r2SCAN run on V2Ag6O7 [R-3] finished: total magnetic moment per atom = 0.0 μ_B/atom
optB86b-vdW run on RhSiI [P4/nmm] finished: mass density = 5.15 g/cm³, DOS(E_F) = 0.071 per eV per atom
PBEsol run on BiLuBaS4 [Pnma] finished: mass density = 6.13 g/cm³
r2SCAN run on Tl2SiCl6 [Fm-3m] finished: mass density = 4.67 g/cm³, energy relative to competing phases = 49 meV atom⁻¹, atomisation energy per atom = 3.12 eV atom⁻¹
PBEsol run on MoSi [P4/nmm] finished: mass density = 7.48 g/cm³, DOS(E_F) = 0.32 per eV per atom
LDA run on ordered InP0.5Sb0.5 [P-4m2] finished: shear modulus (VRH average) = 26.55 GPa, modulus of elasticity (Hill average) = 68.97 GPa, C11 = 98.44 GPa, C12 = 28.07 GPa, C13 = 44.91 GPa, C33 = 81.93 GPa
r2SCAN run on Ga4Eu3Si2 [P-62m] finished: mass density = 6.43 g/cm³, energy relative to competing phases = -3 meV atom⁻¹, atomisation energy per atom = 3.68 eV atom⁻¹, DOS(E_F) = 0.61 per eV per atom
r2SCAN run on Rh2GdSiB [I4mm] finished: calculated band-gap energy = 0.0 eV
r2SCAN run on GaCuTa [Cmcm] finished: volume = 14 Å3/atom
PBEsol+DMFT at 600 K with U = 6.4 eV run on rhombohedral CrCl3, u: 6.4, double counting: following, kelvin: 600 finished: spectral weight on magnetic ions normalised to the total at the poorer edge of the DMFT energy gap, assigned 0 if there is no gap or a broad band sets it = 69 %
r²SCAN+rVV10 run on SnGeS3 [P2_1/c] finished: total magnetic moment per atom = 0.0 μ_B/atom
HSE06 run on ordered BiI0.75Br0.25 [Cmc2_1] finished: calculated band-gap energy = 1.3 eV
r2SCAN run on NbRbO3 [I4/m] finished: total magnetic moment per atom = 0.0 μ_B/atom
PET-OMAD-S (machine-learned potential) run on AlW2N [P6_3/mmc] finished: volume = 13 Å3/atom
r²SCAN with independent particles and HSE06's gap, at long wavelengths run on Pt2HfCaSb2 [P-4m2], gap: HSE06, wavelength: 589, thickness: 500 finished: static refractive index in the independent-particle approximation = 3.93, IPA birefringence Δn(0) in the static limit = 0.053
G0W0 with the Bethe-Salpeter equation (from r²SCAN) run on As8O11 [P1] (remark: estimated for the indirect exciton, with the direct one at 3.49 eV) finished: calculated optical bandgap at the G0W0/BSE level = 3.29 eV
r2SCAN run on AuNa2Sb [Cmcm] finished: ε_inf = 13.91
PBEsol+D3(BJ) run on cubic BaF2 [Fm-3m], at 5 GPa finished: volume = 18 Å3/atom [experiment: BaF2 (Fm-3m) at ambient pressure: volume 19.86 Å³/atom (diffraction)]
r2SCAN run on Pa3As4 [I-43d] finished: formation enthalpy = -1.2 eV atom⁻¹
VASP (PBE+U) run on Ca–P center in GaN finished: defect level above the VBM = 1.003 eV, photoluminescence (PL) transition energy = 1.90 eV, coefficient of radiative electron capture = 0.184 10⁻¹³ cm³/s
r²SCAN+rVV10 run on ordered Li2Hg0.25Cd0.75Cl4 [Pmmm] finished: mass density = 3.39 g/cm³, energy relative to competing phases = 21 meV atom⁻¹, atomisation energy per atom = 3.13 eV atom⁻¹
r2SCAN run on OsO3 [Pm-3m] finished: lowest zone-center optical phonon frequency (negative if imaginary) = 329.6 cm⁻¹
r2SCAN run on ordered K0.5Li0.5NO3 [P-4] finished: ε_inf = 2.06, wavenumber of the lowest optical phonon at the Γ point = 36 cm⁻¹, highest Γ-point phonon frequency including LO–TO splitting = 1516 cm⁻¹
r2SCAN run on Fe2RbO4 [P6_322] finished: highest magnetic moment on any atom = 3.12 Bohr magnetons, volume magnetization μ_0M = 0.00 T, E(lowest non-FM order) − E(FM) = -320 meV per magnetic atom